1. Ba2SrSnSe4 [P2/m], (0 0 1)-oriented surface, a half layer of BaSn termination above 2 Se, from the bulk band edges: r2SCAN+rVV10 surface electron affinity 1.3 eV
2. Mo3S5Te, selenium at the sulfur position (Se_S) (site 3 of 5) in a sheet, 1/15 substitution: DFT (LDA) (remark: doubtful) electron affinity 3.9 eV
3. MoF3 [R-3c], (0001) surface, ending in half a plane of Mo over 3 F, from the bulk band edges: hybrid DFT (HSE06) surface electron affinity 3.0 eV
4. Ca2SnSe4 [Pbam], (0 1 0)-oriented surface, t_film = 5.8 Å: DFT (PBEsol) surface electron affinity 4.2 eV
5. VSiSb [P4/nmm], (100) surface, 3.5 Å film: r2SCAN+SOC surface electron affinity 4.5 eV
6. NaNbO2F2 [P2_1/c], (1 0 0)-oriented surface, F termination above Na, from the bulk band edges: hybrid DFT (HSE06) surface electron affinity 3.2 eV
7. ScPSe2S2 [P-1], (0 0 1)-oriented surface, S termination above Se, from the bulk band edges: hybrid DFT (HSE06) surface electron affinity 4.5 eV
8. β-ZnP2 [P21/c], (001) surface, ending in P over P and ZnP, from the bulk band edges: hybrid DFT (HSE06) surface electron affinity 4.0 eV
9. Ba2P7Cl [P2_1/m], (0 0 1)-oriented surface, P termination above P and Ba, from the bulk band edges: hybrid DFT (HSE06) surface electron affinity 2.8 eV
10. Hg(NO3)I [Pnma], (001) surface, ending in I over 2 O, from the bulk band edges: r2SCAN+rVV10 surface electron affinity 4.1 eV
11. Ga5P3As2 [Cm], (0 1 0)-oriented surface, t_film = 3.9 Å: r2SCAN+D3(BJ)-ATM surface electron affinity 3.6 eV
12. Ca2ZnSi2O7 [P-421m], (110) surface, ending in Ca over 2 O, from the bulk band edges: DFT (r2SCAN) surface electron affinity 1.5 eV
13. LiH2N, free-standing 2D crystal: HSEsol electron affinity 1.1 eV
14. Pb2Ti3O8 [C2/m], (100) surface, ending in Pb over O, from the bulk band edges: r2SCAN+rVV10 surface electron affinity 2.7 eV
15. SbB2O4F [P3_2], (10-10)-oriented surface, F termination above O and SbB, from the bulk band edges: hybrid DFT (HSE06) surface electron affinity 2.9 eV
16. rutile ZnF2 [P42/mnm], (101) surface, ending in F over Zn, from the bulk band edges: DFT (r2SCAN) surface electron affinity 4.2 eV
17. Hf3ZrO8 [I-42m], (114) surface, ending in half a plane of O over half a plane of O and HfZr, from the bulk band edges: hybrid DFT (HSE06) surface electron affinity 2.9 eV
18. ZrSi2O6 [C2/c], (0 0 1)-oriented surface, t_film = 5.1 Å: r2SCAN+rVV10 surface electron affinity 3.5 eV
19. ScF3 [Pm-3m], (1 1 0)-oriented surface, a half layer of F termination above ScF, from the bulk band edges: DFT (r2SCAN) surface electron affinity 4.9 eV
20. Sb3AsSe6 [P2_1/m], (1 0 -2)-oriented surface, Se termination above Se and SbAsSe3, from the bulk band edges: hybrid DFT (HSE06) surface electron affinity 4.6 eV
21. ZnPt(CN)4 [P42/mcm], (111) surface, ending in half a plane of Pt over ZnCN, from the bulk band edges: hybrid DFT (HSE06) surface electron affinity 3.0 eV
22. chalcopyrite BeSiAs2, (0 0 1)-oriented surface, a half layer of As termination above BeSi, from the bulk band edges: DFT (r2SCAN) surface electron affinity 4.3 eV
23. In2SeS2 [I4_1md], (1 1 0)-oriented surface, In termination above a half layer of S and Se, from the bulk band edges: r2SCAN+rVV10 surface electron affinity 4.0 eV
24. MgTi2(PO4)3 [R-3c], (11-26) surface, ending in O over O and 4 O, from the bulk band edges: DFT (r2SCAN) surface electron affinity 4.5 eV
25. RbGd2CuSe4 [Cmcm], (0 0 1)-oriented surface, RbCuSe termination above Se, from the bulk band edges: r2SCAN+rVV10 surface electron affinity 3.0 eV
26. Ni5O8 [C2/m], (1 0 0)-oriented surface, Ni termination above 4 O, from the bulk band edges: hybrid DFT (HSE06) surface electron affinity 4.5 eV
27. MgB2C2 [Cmce], (0 0 1)-oriented surface, a half layer of Mg termination above BC3, B6C2 and BC3, from the bulk band edges: DFT (r2SCAN) surface electron affinity 2.5 eV
28. Ba2Cu(BO3)2 [C2/m], (3 1 -1)-oriented surface, O termination above B, from the bulk band edges: hybrid DFT (HSE06) surface electron affinity 2.3 eV
29. BaHf(PO4)2 [C2/m], (1 0 1)-oriented surface, O termination above O and 2 O, from the bulk band edges: hybrid DFT (HSE06) surface electron affinity 1.8 eV
30. GeS [P4/nmm], (1 0 1)-oriented surface, S termination above Ge, from the bulk band edges: hybrid DFT (HSE06) surface electron affinity 4.0 eV; vs measured: GeS (Pnma): surface electron affinity 4.11 eV (photoemission ionisation energy minus band gap)
31. Ba2ZnB6O12 [P-1], (-1 1 3)-oriented surface, O termination above O and O, from the bulk band edges: DFT (r2SCAN) surface electron affinity 1.9 eV
32. Li2MgBr4 [Cmmm], (0 1 0)-oriented surface, a half layer of MgBr2 termination above Br, from the bulk band edges: hybrid DFT (HSE06) surface electron affinity 1.9 eV